As measured, Al2HgSe4 (I-4, Z = 2, diffraction) is found to have a unit cell volume of 349.9 Å³.
K2O (anti-fluorite, Fm-3m, Z = 4, 298 K) was studied experimentally, and its unit cell volume equals 268.3 Å³.